GLLB-SC run on BN (P-6m2), sheet, 3 layers finished: average electron effective mass = 0.54 m0
GGA-PBEsol run on rock-salt strontium oxide (Fm-3m, cubic), -1% biaxial strain in the (111) plane finished: lattice constant a = 5.112 Å, ρ = 5.153 g cm⁻³, average nearest-neighbor distance = 2.556 Å, shortest O–X distance (X in the first shell) = 2.556 Å, longest O–X distance (X = first-shell neighbor) = 2.556 Å, strain perpendicular to the (111) plane = 0.693 %; vs experiment: unstrained SrO (rock salt, Fm-3m): density 4.99 g/cm³ (300 K, X-ray density); unstrained SrO (rocksalt, Fm-3m): a = 5.16 Å (298 K)
r2SCAN+U run on CoGeO3 (R3c) finished: ρ = 6.23 g cm⁻³
r2SCAN+rVV10 run on BaCd2I6 (P2/c, monoclinic) finished: ρ = 4.92 g cm⁻³, signed distance to the hull of all other phases (positive above) = 67 meV/atom, E_coh per atom = 2.62 eV per atom
r²SCAN run on EuPaS4 (I4_1/amd, tetragonal) finished: total magnetic moment per atom = 0.00 μB/atom
r²SCAN run on MoSi2-type Ti2Pd (I4/mmm) finished: ρ = 7.03 g cm⁻³, signed distance to the hull of all other phases (positive above) = -42 meV/atom, E_coh per atom = 4.94 eV per atom, total density of states (TDOS) at E_F = 0.58 per eV per atom
GGA-PBEsol run on zinc oxide, +1.2% biaxial strain in the (0001) plane finished: lattice constant a = 3.270 Å, length of lattice vector c = 5.150 Å, ρ = 5.667 g cm⁻³, average nearest-neighbor distance = 1.978 Å, shortest Zn–X distance (X in the first shell) = 1.978 Å, longest Zn–X distance (X = first-shell neighbor) = 1.985 Å; vs experiment: unstrained ZnO (wurtzite, P63mc): a = 3.249, c = 5.204 Å; unstrained ZnO (zincite, P63mc): density 5.675 g/cm³ (298 K, theoretical, from X-ray diffraction)
HSE06 run on α-N2SZr2 finished: average volume per atom = 14.4 Å^3/atom; vs experiment: volume 14.43 Å³/atom (diffraction)
r²SCAN run on Li3Al2H8(BH4) (Pnma) finished: theoretical VBM–CBM gap = 5.90 eV
GGA-PBE run on AsCrNi (P-62m, hexagonal), no spin finished: ρ = 8.18 g cm⁻³, E_coh per atom = 4.04 eV per atom, total density of states (TDOS) at E_F = 1.31 per eV per atom
WC run on CaF2 (Fm-3m) finished: reciprocal of the direction-averaged inverse hole effective mass = 1.918 m0
DD-r2SCANH run on potassium trichloride (Pnnm, orthorhombic) finished: offset of the lowest direct gap above the band gap computed with DD-r²SCANH = 0.12 eV